First-principles data

According to r2SCAN, SnGa₃Au₇ (space group C2/m) has an intraband plasma frequency of 5.52 eV, a vF,rms of 8.81 ×10⁵ m/s, a product of resistivity and mean free path of 15.2 ×10⁻¹⁶ Ω m², a lowest free-carrier plasma energy of 4.95 eV, a maximum plasma energy ħω_p of 6.18 eV and a figure of merit ρλ along the optimal transport axis of 12.7 ×10⁻¹⁶ Ω m². According to r2SCAN with HSE06 band edges, Si (111) contacted by Cu has an n-type barrier height of 0.709 eV and a p-type barrier height of 0.410 eV. When Cu on Si is measured, the Schottky barrier for electrons is 0.58 eV (300 K, n-type) and the Schottky barrier for holes is 0.46 eV (p-type, etched surface). According to r2SCAN, Zr₇Ba₂O₁₆ (space group R-3) has a minimum zirconium–oxygen bond distance d_min of 2.05 Å and a minimum barium–oxygen bond distance d_min of 2.66 Å. At the the study of a defect (r2SCAN+rVV10, against HSE06's band edges) level, cobalt in an interstitial position in Bi₂GeS₄ (space group R-3m) shows a defect formation energy at mid-gap under the most favorable growth conditions of 1.10 eV and an energy to form the interstitial from its elemental reservoir at a mid-gap Fermi level of 0.23 eV. At the r2SCAN level, BiTlS₂ (space group C2/m) shows a V/N of 27 Å³ per atom. In experiments on BiTlS2 (R-3m), the volume is 26.59 Å³/atom (295 K, diffraction). According to r2SCAN, Ho₄Na₅Si₄O₁₆F (space group I-4) has a number of electrons in occupied 2p states per F atom of 5.6 and a normalized first moment of the occupied F 2p projected density of states about the VBM of -3.29 eV. At the PBEsol level, Mn substituting for Ni (site 2 of 2) in CoPt4Ni2Cu (space group P4mm) (25% Mn) shows a density of electronic states g(E) within roughly 0.4 eV on either side of the Fermi level of 1.110 states/eV per atom, a spin polarization P close to the Fermi level of -17.82 %, a total spin moment per cell of 10.74 μ_B and a largest single-site spin moment (m_max) of 3.229 μ_B. At the r2SCAN+U level, VTiBa₂O₆ (110) (space group I4/mmm) (Ba₂O₂-terminated, with TiVO₄ beneath, from the bulk band edges) shows a valence band maximum below the vacuum level of 2.2 eV. According to PET-OMAD-S (machine-learned potential), AlPb₂Ir₃ (space group P4/mmm) has a bulk modulus B of 165 GPa. According to r2SCAN+rVV10, MnCd₂MgTe₄ (space group Pmm2) has an electric field gradient (EFG) Vzz at manganese nuclei of 0.58 ×10²¹ V/m², a ηQ(Mn) of 0.03, a magnitude of CQ(Mn) of 4.64 MHz and a Mn NQR frequency ν_NQR (highest line) of 1.39 MHz. According to MACE-MPA-0 (machine-learned potential), Y₄SbP₂Se (space group P2/m) (in the unit cell of Y₄AsP₂Se) has a lowest zone-center optical phonon frequency (negative if imaginary) of 82.87 1/cm. According to r2SCAN, Y3AlN2 (space group P63/mmc) has an intraband plasma frequency of 3.65 eV, a vF,rms of 5.16 ×10⁵ m/s, a product of resistivity and mean free path of 19.6 ×10⁻¹⁶ Ω m², a lowest free-carrier plasma energy of 1.20 eV, a maximum plasma energy ħω_p of 4.40 eV and a figure of merit ρλ along the optimal transport axis of 13.8 ×10⁻¹⁶ Ω m². According to RPA@r2SCAN, ZnPdPtSc (space group I-4m2) has a formation energy from the elements of -0.9 eV per atom. According to GFN1-xTB (tight binding), In₃BP₄ (space group P-4m2) has a V/N of 23 Å³ per atom. At the r2SCAN+rVV10 level, C₈H₁₂CdCl₂N₆O₆ (space group P-1) shows a G-modulus of 7.5 GPa, a modulus of elasticity in tension of 19.9 GPa, a lateral contraction ratio ν of 0.32, a theoretical density of 2.15 g/cm^3, a B of 17.4 GPa and an elastic anisotropy index Aᵁ of 1.2. At the r2SCAN level, Rh₃Ca₂P₃ (space group Immm) shows a V/N of 17 Å³ per atom. According to r2SCAN+rVV10, Ba₃As₂ (space group P-3m1) has a formation energy from the elements of -1.3 eV per atom. According to r2SCAN with HSE06 band edges, a titanium substitutional on tantalum in alumotantite (TaAlO₄) (remark: further charges may be stable) has a zero-phonon line energy E_ZPL for capture of an electron by the defect with charge 0 of 3.88 eV, a lattice reorganization energy λ (e⁻ capture, initial q = 0) of 1.28 eV, a mean phonon energy of the q → q − 1 electron-capture transition with q = 0 of 62 meV, a lower bound on the Huang–Rhys factor S for electron capture in charge state 0 of 20.5, a classical energy barrier to non-radiative electron capture by the defect in charge state 0 of 1.32 eV and a peak emission energy Eem for electron capture at charge 0 (if radiative) of 2.60 eV. At the r2SCAN level, cubic CdO2 (space group Pa-3) shows a theoretical density of 6.39 g/cm^3, a ΔE vs. competing phases of 177 meV atom⁻¹ and a cohesive energy Ec of 2.92 eV per atom. At the r2SCAN level, Co₂VTaGe₂ (space group Pm) shows an E_above_hull of 13 meV atom⁻¹, a cohesive energy Ec of 5.38 eV per atom, a theoretical density of 9.50 g/cm^3 and a SOC-corrected formation energy of -0.411 eV per atom. At the r2SCAN level, In₂YN₃ (space group P6₃mc) shows a formation energy from the elements of -0.7 eV per atom. At the r2SCAN and r2SCAN+rVV10 level, Nb₂Cs₅S₄Br₉ (space group Immm) shows a static dielectric constant ε0 of 6. According to r2SCAN+rVV10, Mo0.75W0.25Se2 on BiITe has an interlayer adhesion energy of 14.06 meV Å⁻², an interlayer distance of 3.617 Å and an interface dipole potential step of 0.01 eV. According to r2SCAN+rVV10, MgY₃Ca₃Se₈ (space group R-3m) (remark: metallic, and in good metals electrons carry most of the heat) has a ratio of bulk modulus to shear modulus of 1.58, a compressional wave velocity of 4.94 km/s, a transverse sound velocity of 2.90 km/s, a Debye-averaged speed of sound of 3.21 km/s, a Debye temperature (ΘD) of 324 K and a minimum lattice thermal conductivity κ_min of 0.69 W/m·K.